Calculated properties

| Compound | Symmetry | Case | Functional | Remark | Result | experiment |
|---|---|---|---|---|---|---|
| MgAl4As4Te | Pca21 | - | r²SCAN+rVV10 | - | formation energy -0.7 eV per atom | - |
| K3DyOs2O9 | P-3m1 | 189Os Mössbauer spectrum | r²SCAN | - | δ(Os) relative to the ¹⁸⁹Ir source -0.83 mm/s | - |
| Nb4FeGe3 | #140 | - | r²SCAN | - | resistivity × MFP, worst axis 27.8 ×10⁻¹⁶ Ω m²; spin polarization of the current -2 % | - |
| MgRhGa | P-62m | - | r²SCAN | - | V_zz at the Mg nucleus 0.92 ×10²¹ V/m²; Mg-site field-gradient asymmetry parameter 0.02; magnitude of the Mg quadrupole coupling constant 4.41 MHz; highest-frequency Mg NQR line 1.32 MHz; V_zz at the Ga nucleus -2.98 ×10²¹ V/m²; Ga-site field-gradient asymmetry parameter 0.55 | - |
| Ni2CuGa | #225 | - | r²SCAN | - | unscreened plasma energy of the conduction electrons 6.28 eV; energy of the lowest plasmon mode 14.95 eV; negative of the ratio of the real to the imaginary part of the permittivity at 633 nm 0.38; absorptance averaged over the solar spectrum in the opaque limit 37 %; visible light transmittance of a 10 nm film 34 %; avg. Im ε_inter for λ from 800 to 2500 nm 21 | - |
| Na2SeF6 | #162 | - | r²SCAN + spin-orbit coupling | - | magnitude of the valence-band spin splitting 0.00 meV; VB spin-splitting coefficient α 0.00 eV Å; conduction-band spin splitting Δ_c 0.00 meV; conduction-band spin-splitting coefficient α 0.00 eV Å | - |
| Ca3CoScO6 | #167 | - | r²SCAN+U | - | valence-band Fröhlich constant 3.77; binding energy of the hole polaron 266 meV; polaron effective mass m_p* (holes) 6.4 m₀; average ħω_LO 67 meV | - |
| K2MnVF6 | Fm-3m | - | r²SCAN+U | - | saturation magnetization 0.16 T | - |
| HoD3-type SmH3 | - | hole transport | r²SCAN + spin-orbit coupling | The undoped crystal's own electrons and holes change the coefficient by 10 μV/K or more up to 10¹⁸ per cm³ at 300 K, up to 10¹⁹ at 600 K and up to 10¹⁹ at 900 K, and the second set's often at heavier doping and lower temperature too. Those values hang on the gap, and on giving electrons and holes the same relaxation time. r2SCAN usually makes a gap too narrow. In the DFT code and without spin-orbit coupling, HSE06 gives these bands a gap of 0.43 eV | S (600 K, doping 1e+18 cm⁻³) 60 uV/K; S (600 K, doping 1e+19 cm⁻³) 186 uV/K; S (600 K, doping 1e+20 cm⁻³) 92 uV/K | - |
| helvine (Be3Mn4Si3O12S) | - | - | GGA-PBE | - | lattice constant a 8.307 Å | a = 8.236 Å (diffraction) |
| V2Al5Ge | #123 | - | r²SCAN | - | V/N 15 Å³ per atom | - |
| Ni6Pt5Ge | Immm | - | r²SCAN | - | nearest-neighbour Ni–Pt distance 2.58 Å; nearest-neighbour Pt–Ge distance 2.58 Å | - |